Simulation summary

HSE06 run on Cs2KCdF6 in Fm-3m, cubic finished: theoretical least direct gap = 0.44 eV
HSE06 run on CsV2S3 in Cmcm, orthorhombic finished: theoretical least direct gap = 0.69 eV
HSE06 run on MgHgZn2S4 in I-42m, tetragonal finished: theoretical least direct gap = 2.72 eV
HSE06 run on TeO3 (tellurium trioxide) in Cmcm, orthorhombic finished: theoretical least direct gap = 2.70 eV, theoretical band gap with spin-orbit coupling = 2.70 eV [observed: TeO3 (VF3-type rhombohedral (phase I, beta-TeO3), R-3c): band gap 3.25 eV (powder)]
r2SCAN+U run on CsMnPO4 in Pna21, orthorhombic finished: theoretical least direct gap = 4.02 eV
HSE06 run on Cs3Sr2PaSe6 in C2/m finished: theoretical least direct gap = 2.99 eV, theoretical band gap with spin-orbit coupling = 2.82 eV, theoretical least direct gap with spin-orbit coupling = 2.85 eV
HSE06 run on NaIrSeS in P3m1, trigonal finished: theoretical least direct gap = 2.16 eV, theoretical band gap with spin-orbit coupling = 2.02 eV
HSE06 run on C14H10CuN2O11Sr in P-1, triclinic finished: theoretical least direct gap = 3.53 eV
HSE06 run on La4V5Si4O22 in P-1, triclinic finished: theoretical least direct gap = 1.33 eV
r2SCAN+rVV10 run on CaPb2O2Cl2 in C2/m, monoclinic finished: theoretical least direct gap = 2.93 eV, theoretical band gap with spin-orbit coupling = 2.71 eV
HSE06 run on Cs2RbCa2F7 in I4/mmm, tetragonal finished: theoretical least direct gap = 8.41 eV, theoretical band gap with spin-orbit coupling = 8.29 eV
HSE06 run on Li2HgSiO4 in Pmn21, orthorhombic finished: theoretical least direct gap = 3.63 eV, theoretical band gap with spin-orbit coupling = 2.99 eV
r2SCAN run on AgCu4(AsO4)3 in C2/c, monoclinic finished: theoretical least direct gap = 1.17 eV
HSE06 run on Tm2H2BrCl3 in P3m1 (remark: 4f levels left out) finished: theoretical least direct gap = 5.19 eV
HSE06 run on NaZn2GaSe4 in I-42m finished: theoretical least direct gap = 2.43 eV, theoretical band gap with spin-orbit coupling = 2.34 eV
r2SCAN+rVV10 run on KAgY2Br8 in P2/m finished: theoretical least direct gap = 2.93 eV